DFT results

compound; symmetry; system; experiment; theory; remark; result
C₂NbTa; P-4m2; -; -; DFT-r2SCAN; -; "lowest zone-center optical phonon frequency (negative if imaginary) 139.6 1/cm; basal-plane resistivity due to electron-phonon scattering at 300 K 17.21 uOhm cm; phonon resistivity ρph parallel to c at T = 300 K 18.28 uOhm cm; electron-phonon coupling strength λ 0.542; electron mean free path λ (300 K) 6.610 nm"
Al₂TaW; P4/mmm; on the lattice of TiTaAl2; -; DFT-r2SCAN; -; "resistivity–mean free path product in the basal plane 8.091 10⁻¹⁶ Ω m²; ρ0λ along c 9.914 10⁻¹⁶ Ω m²"
Br₂PdPtS; Cm; -; -; r²SCAN+rVV10; -; total magnetic moment per atom 0.00 μ_B/atom
In3PAsSb; Imm2; (100) surface, 6.5 Å film; -; PET-OMat-S (machine-learned potential); -; surface formation energy 0.45 J m⁻²
Pt₃S₂Zn₂; R-3m; -; -; DFT-r2SCAN; -; "ρ_calc 10.96 g/cm³; formation energy with respect to competing phases 227 meV/atom; cohesive energy 4.12 eV/atom; N(EF) 0.23 per eV per atom"
CLi₂O₂Ti₂; R-3m; -; -; r²SCAN+rVV10, from the optical spectrum; -; ωp,intra 4.13 eV
CdMgSe₂; I-42d; -; -; r²SCANh; -; computed band gap 2.67 eV
AcPd2Al3; Cmcm; -; -; DFT-r2SCAN; -; "ρ_calc 7.33 g/cm³; formation energy with respect to competing phases 5 meV/atom; cohesive energy 4.56 eV/atom; N(EF) 0.41 per eV per atom"
Fe₃MnN₄; P3m1; -; -; DFT-r2SCAN; -; cell volume per atom 11.0 Å³/atom
AuClI₂; C2/m; -; -; r²SCAN+rVV10; -; "ρ_calc 5.63 g/cm³; cohesive energy 2.13 eV/atom"
AlB₂N₂P; I-4m2; -; -; DFT-PBE; -; lowest zone-center optical phonon frequency (negative if imaginary) 276.8 1/cm
HfTa3C4; Pm-3m; -; -; DFT-PBEsol; -; K0 324 GPa
sodium indate; R-3m; -1.5% uniaxial strain along [0001]; -; SevenNet-0 (machine-learned potential); -; cell volume per atom 12.8 Å³/atom
AgF₃Mn; P6₃/mmc; -; -; r²SCAN+U; -; ρ_calc 4.78 g/cm³
AlInO₃; R3c; substitutional Si on the Al site (Si_Al), 1 in 8; -; DFT-PBE; -; "computed largest energy gap near the Fermi level 2.092 eV; computed energy gap between occupied and unoccupied states 0.000 eV"
N₂PU₂; P-3m1; -; -; DFT-r2SCAN; -; energy liberated by reaction with solid H2O 1.11 eV per molecule
PbSnI4; P2/m; -; -; DFT-HSE06; -; "computed minimum vertical gap between the valence and conduction bands 2.53 eV; computed SOC-corrected band gap 1.96 eV"
CHONS; P-1; -; -; r²SCAN+D4; -; computed band gap 1.30 eV
cotunnite-type SnCl2; Pnma; -; density 3.9 g/cm³ (orthorhombic); optB86b-vdW; -; "ρ_calc 4.06 g/cm³; formation energy with respect to competing phases -295 meV/atom"
calcium monosulfide; Fm-3m; on the lattice of SrS; unstrained CaS (Fm-3m): smallest direct gap 5.3 eV; GW (G₀W₀@LDA); -; computed direct band gap 4.668 eV
Tl2CaO4; Cmc21; no spin; -; DFT-r2SCAN; -; "ρ_calc 8.77 g/cm³; cohesive energy 4.01 eV/atom"
BiZr₂; C2/m; -; -; DFT-PBE; -; cell volume per atom 24.0 Å³/atom
H-phase AlCTi₂; -; +3% biaxial strain in the (0001) plane; -; DFT-PBEsol; -; cell volume per atom 14.3 Å³/atom
NaPZn; F-43m; -; -; DFT-HSE06; -; "computed minimum vertical gap between the valence and conduction bands 1.42 eV; ρ_calc 3.49 g/cm³; formation energy with respect to competing phases 169 meV/atom"
As₂Pd₇Te₂; Imm2; -; -; DFT-r2SCAN; -; cell volume per atom 17.6 Å³/atom
LiOH·3H₂O; Cc; -; -; r²SCAN+D4; -; computed minimum vertical gap between the valence and conduction bands 5.33 eV
dilithium cyanamide; P6₃/mmc; -; Li2CN2 (I4/mmm): highest zone-centre phonon 2035 cm⁻¹ (powder, diffuse-reflectance FTIR); DFT-r2SCAN; without LO-TO splitting; highest-frequency Γ mode without LO–TO splitting 2226 1/cm
Pt7Cu; Fm-3m; -; volume 14.77 Å³/atom (diffraction); DFT-PBE; -; cell volume per atom 15.2 Å³/atom
Al₂CaGa₂; P-3m1; on the lattice of CaAl2Si2; -; DFT-PBEsol; doubtful; Drude ħω_p (ab-plane component) 5.525 eV
Ca2MgCu2; Immm; -; -; phonons alone in PBEsol, at 300 K; -; electron mean free path λ (300 K) 10.9 nm
Ca2Co2AlC; Immm; -; -; PBEsol with the coupling to phonons; -; linear specific heat coefficient 16.95 mJ/(mol K²)
AlBP₂; P3m1; -1.5% uniaxial strain along [1-100]; -; PBEsol on HSE06 bands with spin–orbit coupling; -; "direction-averaged μe at 300 K 880.3 cm²/Vs; electron mobility parallel to the applied stress at 300 K 474.6 cm²/Vs; electron mobility μe at 300 K averaged over directions normal to the stress axis 1083 cm²/Vs; hole mobility at 300 K averaged over x, y and z 405.5 cm²/Vs; longitudinal hole mobility μh (along the stress, T = 300 K) 775.7 cm²/Vs; average hole mobility perpendicular to the stress at 300 K 220.5 cm²/Vs"